DFT results

## Na2Te (space group Fm-3m), -1.6% uniaxial strain along [110]
SCAN results
mean atomic volume: 31.5 Å^3/atom
experiment: unstrained Na2Te (Fm-3m): volume 32.42 Å³/atom (diffraction)

## zinc-blende CdSe (space group F-43m)
GW (G0W0 from PBE) results
calculated band gap: 1.27 eV
experiment: band gap 1.67 eV (zincblende)

## Tl5YS4 (space group P2/m)
r²SCAN+rVV10 results
elastic shear modulus: 15 GPa
Young's modulus of elasticity: 39 GPa

## SnAgSr (space group P6_3/mmc)
r²SCAN results
mean atomic volume: 28.9 Å^3/atom

## rock-salt BaSe, under biaxial strain of +2% in the (001) plane
PBEsol results
volumetric mass density: 4.924 g/cm^3
⟨dNN⟩: 3.260 Å
minimum first-shell distance around Se: 3.260 Å
maximum first-shell bond length around selenium: 3.345 Å
εzz (z normal to the (001) plane): -0.577 %
experiment: unstrained BaSe (cubic, Fm-3m): density 5.02 g/cm³ (298 K)

## AlBrCl4 (space group P2/c)
rev-vdW-DF2 results
total magnetic moment per atom: 0.00 μB per atom

## FeP4 (space group P21/c)
r²SCAN results
static εr: 21.7

## AlBe3C2 (space group P6_3/mmc)
r²SCAN results
E_hull (compound itself excluded from the hull): 31 meV per atom

## Ba4S3O (space group Pm-3m)
PBEsol results
average high-frequency dielectric constant: 4.989
n∞ (orientational average): 2.233
optical birefringence (extraordinary minus ordinary): 0.000

## PAsO4 (space group Pnma), -3% biaxial strain in the (100) plane
HSE06@PBE results
calculated band gap: 6.56 eV

## KCsH2F4 (space group I422)
SCAN results
hole eff. mass (directional harmonic avg.): 2.865 m_0

## TaNb2CN2 (space group P3m1)
r²SCAN results
electronic density of states near the Fermi level (within about 0.2 eV): 0.387 states/eV per atom
directionally averaged bare plasma frequency: 3.825 eV
free-carrier plasma energy in the ab plane: 4.525 eV
free-carrier plasma energy in the c direction: 1.717 eV
orientationally averaged ρλ figure of merit: 14.96 10⁻¹⁶ Ω m²
resistivity–mean free path product in the basal plane: 10.90 10⁻¹⁶ Ω m²

## LiSiC2 (space group P-3m1)
r²SCAN results
E_f: 0.23 eV atom⁻¹

## rock-salt ZrN (space group Fm-3m), under biaxial strain of -1% in the (001) plane
CHGNet 0.3.0 (machine-learned potential) results
minimum optical phonon frequency ω_min at the Γ point (imaginary modes negative): 265.6 cm^-1

## WAl4 (space group Cm)
r²SCAN results
E_f: -0.15 eV atom⁻¹

## MnBaPAs (space group I4/mmm), (110)-plane biaxial strain: +1.6%, cell clamped out of plane
PBEsol results
largest single-site spin moment (m_max): 2.943 μ_B
average of the two in-plane principal stresses (tension taken as positive): 2.224 GPa

## PbPdSi(P2O7)2 (space group P21/m)
HSE06 results
calculated direct band gap: 4.25 eV

## KAlS2O8 (space group P-3)
r²SCAN results
remark: without LO-TO splitting
highest Γ-point phonon frequency: 1302 cm^-1

## HfAl3ZnN5 (space group R3m)
r²SCAN+rVV10 results
calculated Kane energy at the minimum direct band gap: 0.23 eV

## PdCdCs2Cl6 (space group Fm-3m)
r²SCAN results
largest site-resolved magnetic moment: 1.15 μ_B
magnetization: 0.00 T
lowest energy among non-FM spin configurations, referenced to FM: -109.6 meV per magnetic atom

## Au2K2TeSe (space group Pmmn)
PBE results
total magnetic moment per atom: 0.00 μB per atom

## anatase TiO2 (space group I41/amd), +1% biaxial strain in the (001) plane
GW (G0W0 from PBE) results
calculated band gap: 3.46 eV
experiment: unstrained TiO2 (anatase, I41/amd): band gap 3.2 eV

## CaMg2Si3 (space group P6/mmm)
PBEsol results
total magnetic moment per atom: 0.00 μB per atom

## Ba2LiNaF6 (space group Fm-3m)
DD-r²SCANH with spin-orbit coupling results
smallest vertical gap relative to the band gap Eg, both from DD-r2SCANH: 0.00 eV

## Al5In2P7 (space group P3)
r²SCAN results
total magnetic moment per atom: 0.00 μB per atom

## TaTi2B6 (space group P6/mmm)
PBE results
B0: 269 GPa

## HfNiSi (space group F-43m)
LDA results
E_f: -0.88 eV atom⁻¹

## CeInNSe2 (space group P4/nmm)
Boltzmann equation in r²SCAN results
Tr(κL)/3 (r2SCAN, T = 300 K): 2.22 W m⁻¹ K⁻¹

## AlSbO3 (space group P-31m)
PBE results
volumetric mass density: 3.36 g/cm^3
E_hull (compound itself excluded from the hull): 1 meV per atom
E_coh per atom: 5.25 eV atom⁻¹

## Fe4Cu2Cs4O9 (space group P-1)
r²SCAN+rVV10 results
E_f: -1.56 eV atom⁻¹

## ZnCaO2 (space group I4_1/amd)
mBJ results
conduction-band effective mass: 0.43 m_0

## KN3 (space group R-3m)
r²SCAN results
total magnetic moment per atom: 0.00 μB per atom